Compound & Symmetry & System & experiment & Method & Remark & Result \\
\hline
C₁₆H₆O₁₀Ti₂ & I4₁22 & at 300 kelvin & - & r²SCAN+rVV10 & - & intragranular κ_lat along the a axis (grain size 100 nm) 0.61 W/mK; grain-interior phonon thermal conductivity parallel to b at 100 nm grain size 0.61 W/mK \\
Zn₃Ir & I4/mmm & - & - & r2SCAN & - & average Bader charge of Ir -1.06 e; average Bader charge of Zn 0.35 e \\
Cu2CdSiTeSe3 & Cm & - & - & r2SCAN & - & electron Fröhlich parameter α_e 0.202; e⁻ polaron binding energy 4.7 meV; e⁻ polaron eff. mass 0.11 m_0; valence-band Fröhlich constant 0.466; stabilisation energy of the hole polaron 11 meV; effective LO phonon energy ħω_LO 23 meV \\
Mg₅Sc & P4/mmm & - & - & r2SCAN & - & ε′(633 nm) -24; Im(ε) at 633 nm 22 \\
SrSbF₇ & P-1 & - & - & r2SCAN & - & bulk modulus B 35 GPa \\
Sc₂MgBr₆ & C2/m & 2D form, 3-layer-thick film & - & rVV10 & - & cleavage energy 0.29 J/m2 \\
Pt₅PdCo₂ & I4/mmm & ε = +2.4% along [001], all other strain components zero & - & MACE-MPA-0 (machine-learned potential) & - & uniaxial tensile stress (negative in compression) 6.999 GPa \\
PtRhFe₆ & P4/mmm & - & - & r²SCAN + SOC & - & μ₀M_spin 2.17 T \\
Be₈Zn₂Li₃B₃O₁₆ & P-4 & - & - & r2SCAN & - & mass density 3.55 g cm⁻³; energy relative to competing phases 70 meV/atom; E_coh per atom 5.78 eV/atom \\
InPd₆Ge & P4/mmm & - & - & r2SCAN & - & ε′(633 nm) -9.5; Im(ε) at 633 nm 41 \\
hexagonal ZnTe & P6₃mc & biaxial ε_∥ = +3%, (11-20) plane & ZnTe (P63mc): band gap = 2.3 eV (nanostructure, micro-photoluminescence of single nanowires at room temperature) & AM05 & - & calculated direct band gap 0.777 eV \\
CrSe₂ & P-3m1 & - & - & r²SCAN+rVV10 & - & ε′(633 nm) 4.9; Im(ε) at 633 nm 6.5 \\
FrMgCoF6 & Imma & - & - & r²SCAN+U & - & T_N 30 K; magnetic transition temperature from mean-field theory (MFT) 101 K; Weiss temperature -100 K; width of the magnon spectrum 13 meV; highest magnon speed 7.1 km/s; lowest magnon propagation speed 1.6 km/s \\
ordered HfS₀.₇₅SeTe₀.₂₅ & P3m1 & Hf-site Zr (site 2 of 4), 1 of 12 replaced & - & r²SCAN+D3(BJ) & - & energy of substitution -0.04 eV \\
melt-quenched amorphous GeSbSe (atomic ratio Ge:Sb:Se = 22:22:56) & - & - & - & r²SCAN with HSE06's shift & a learned potential made the glass; this method failed a lab check: Tauc gap, between like materials & calculated Tauc optical gap 1.184 eV \\
Cu₁₂Al₃Li & Im-3m & - & - & SevenNet-l3i5 (machine-learned potential) & - & bulk modulus B 128 GPa \\